MoCr2Pd9 in P4/mmm, no. 123 / r2SCAN / volume 15 Å³ per atom
manganese aluminum (MnAl) in Pm-3m, no. 221, (110) biaxial strain, ε = -1.6% / HSE06 / volume 15 Å³ per atom
Nb3As in Pm-3n, no. 223 / r2SCAN / volume 17 Å³ per atom [observed: Nb3As (P42/n): volume = 17.22 Å³/atom (diffraction)]
Mg2RhGe in P6_3/mmc, no. 194 / r2SCAN / volume 17 Å³ per atom
Zr25Pd27Sn26 in R3, no. 146 / r2SCAN / volume 21 Å³ per atom
Pt2AgSn in P4/mmm / r2SCAN / volume 17 Å³ per atom
GaAl2P3 in Immm, no. 71 / LDA / volume 16 Å³ per atom
InGa3As3Sb in Pm, no. 6 / r2SCAN / volume 26 Å³ per atom
Pa2HfO7 in R-3m, no. 166 / r2SCAN / volume 13 Å³ per atom
AlIrO3 in P2_1/c, no. 14 / r2SCAN / volume 10 Å³ per atom
Rh3Pd2Pt4 in C2/m, no. 12 / r2SCAN / volume 15 Å³ per atom
Mo5Nb3 in P4/mmm / r²SCAN+D3(BJ)-ATM / volume 16 Å³ per atom
B4P2AsSb in Amm2, no. 38, at 10 gigapascals / GFN1-xTB (tight binding) / volume 13 Å³ per atom
CoFe2GeTe2 in R3m, no. 160 / r2SCAN / volume 20 Å³ per atom
AsOF in R-3m, no. 166 / HSE06 / volume 13 Å³ per atom
CsOsCl6 in R-3m, no. 166 / r²SCAN+rVV10 / volume 28 Å³ per atom